DFT results

According to r²SCAN+rVV10, rock-salt silver chloride (Fm3̄m) (gap: HSE06, wavelength: 589, thickness: 500) has a calculated Kane energy E_P of the lowest direct interband transition of 2.41 eV. In experiments on Nb3Te4 (P63/m), the volume is 25.69 Å³/atom (diffraction). At the r²SCAN+rVV10 level, Nb₃Te₄ (P6₃/m) shows a volume per atom of 26.0 Å³ per atom. According to r2SCAN, Ni2GaSn2 (P-3m1) has an E_f of -0.10 eV per atom. According to PBEsol, K4BeAs2 (R-3m) has a lowest zone-centre optic mode frequency (negative when imaginary) of 40.10 1/cm, a lattice thermal conductivity (κ_xx + κ_yy + κ_zz)/3 at 300 K of 1.097 W/(m K), a basal-plane (⊥ c) lattice thermal conductivity at T = 300 K of 1.167 W/(m K), a c-axis lattice thermal conductivity at 300 K of 0.958 W/(m K) and a lattice thermal conductivity (κ_xx + κ_yy + κ_zz)/3 at 300 K with one isotope per element of 1.099 W/(m K). According to PBEsol, NaGaTe₂ (I4̄2d) has an electron effective mass of 0.19 mₑ. At the r²SCAN+U level, NaVWSbO₈ (P2) shows a calculated E_g (direct) of 0.98 eV. According to r2SCAN, K₂AcNb₃O₉ (P4/mmm) has a ρ(300 K) of 34.7 μΩ cm. According to r2SCAN, YScIn₂N₄ (I4̄m2) has a volume per atom of 12.9 Å³ per atom.